Computed values

tetragonal Mg4NiPt15 (P4/mmm) was studied in r2SCAN meta-GGA, where its sizes of spin moments (with spin-orbit coupling, Ni) equals 0.91 μB. A defect pair of an interstitial hydrogen atom and an interstitial fluorine atom in monoclinic ZrO2 (P21/c) was studied in PBE0 (remark: F_i–H_i can rearrange into a lower defect; F_i can rearrange into a lower defect), where its binding energy (positive if they attract) (F_i(-1) + H_i(+1) → F_i–H_i(0)) equals 0.65 eV and its binding energy (positive if they attract) (F_i(-1) + H_i(-1) → F_i–H_i(-2)) equals -0.07 eV. tetragonal SrMg2Al2N4 (P4/m) was studied in an estimate of Ce³⁺'s light (PBEsol ΔSCF and a learned potential's force constants, scaled to measurement), where its estimated energy of Ce³⁺'s 5d-4f emission equals 2.12 eV. Within r2SCAN + spin-orbit coupling, tetragonal ZrV (P4/nmm) is found to have a magnetic anisotropy constant of -0.84 MJ/m³ and a magnetic anisotropy energy of -0.20 meV per magnetic atom.